Formula, Space group, Case, Functional, Remark, Result, experiment
Cl2Cu2O, "Fddd, No. 70", -, r²SCAN+U, -, magnetic moment 0.00 μB/atom, -
"amorphous silicon-boron (89 at.% Si and 11 at.% B, density 2.267 g/cm³)", -, -, r²SCAN+rVV10, a learned potential made the glass, Cahill-Pohl minimum thermal conductivity at 300 K 1.1 W/(m K); Cahill-Pohl minimum thermal conductivity at high temperature 1.3 W/(m K); longitudinal speed of sound 7.79 km/s; transverse speed of sound 4.52 km/s, -
BCu2NdS4 (10-10) surface, "P3_121, No. 152", -, DFT-r2SCAN, -, surface energy 0.62 J/m2, -
BiNbO4, C2/c, -, DFT-r2SCAN, -, electron Frohlich coupling 3.03; electron polaron binding 187 meV; hole Frohlich coupling 2.28; hole polaron binding 140 meV; hole polaron mass 1.4 m_e; mean longitudinal polar phonon 60 meV, -
MgNTi2Zr, "P4/mmm, No. 123", -, DFT-r2SCAN, -, quadrupole coupling size (Zr) 49.1 MHz; highest NQR line (Zr) 14.7 MHz; field gradient Vzz (Ti) -8.36 ×10²¹ V/m²; field gradient's asymmetry (Ti) 0.19; quadrupole coupling size (Ti) 49.9 MHz; highest NQR line (Ti) 10.7 MHz, -
half-Heusler NiSbY, -, conduction-band electrons, r²SCAN + SOC, "The undoped crystal's own electrons and holes change the coefficient by 10 μV/K or more up to 10¹⁹ per cm³ at 600 K and up to 10²⁰ at 900 K, and the second set's often at heavier doping and lower temperature too. Those values, of which some even have their sign reversed, hang on the gap, and on giving electrons and holes the same relaxation time. HSE06 gives these bands a gap of 0.39 eV", Seebeck coefficient at 900 K (doping 1e+18 per cm³) 13 μV/K; Seebeck coefficient at 900 K (doping 1e+19 per cm³) -58 μV/K; Seebeck coefficient at 900 K (doping 1e+20 per cm³) -292 μV/K; Seebeck coefficient at 900 K (doping 1e+21 per cm³) -150 μV/K, -
HfO8Si2Zr, "Pm, No. 6", cell parameters taken from HfZrTi2O8, DFT-HSE06, -, calculated smallest direct gap 5.184 eV, -
calcium pyrovanadate (Ca2V2O7), "C2/m, No. 12", -, DFT-r2SCAN, -, nearest neighbours (V–O) 1.69 Å; nearest neighbours (Ca–O) 2.34 Å, -
AsCo2NiO6, "R3, No. 146", -, r²SCAN+U, -, energy above hull 41 meV/atom; density 6.07 g/cm³, -
aluminum niobate (AlNbO4), "Pnc2, No. 30", -, DFT-r2SCAN, -, largest longitudinal e 1.25 C/m²; largest longitudinal d 9.5 pC/N; largest shear d 22.2 pC/N; size of hydrostatic d 1.1 pC/N; largest longitudinal g 43.8 mV m/N; largest thickness coupling k2 2.3 %, -
Br6In3KTl2, "C2/m, No. 12", -, r²SCAN+rVV10, -, "band centre from the valence band top (filled shells, In 5s) -2.54 eV; electrons per atom (filled shells, In 5p) 0.9; electrons per atom (filled shells, Br 4p) 5.4; band centre from the valence band top (filled shells, Br 4p) -2.43 eV", -
Cl2GeIK, "P2_1/m, No. 11", -, r²SCAN+rVV10, -, energy above hull 15 meV/atom; cohesive energy 3.12 eV/atom; density 3.30 g/cm³; formation energy with spin-orbit coupling -1.302 eV/atom, -
szomolnokite (FeSO4·H2O), -, -, "r²SCAN+D3, Reuss's bound, as under hydrostatic pressure", D3 may have made this false, bulk modulus 51 GPa, bulk modulus 45.2 GPa (high-pressure XRD)
F6PuRb3, "P2_1/c, No. 14", -, DFT-r2SCAN, -, formation energy -3.40 eV/atom, -
Co3MgSb3Ta2, "Cc, No. 9", -, DFT-r2SCAN, -, field gradient Vzz (Mg) -0.29 ×10²¹ V/m²; field gradient's asymmetry (Mg) 0.53; quadrupole coupling size (Mg) 1.39 MHz; highest NQR line (Mg) 0.397 MHz, -
Cr2NiS4 (30-1) surface, "C2/m, No. 12", "terminated by 2 S, with NiCr2 beneath", DFT-r2SCAN, -, tensile surface stress averaged over directions 1.1 N/m, -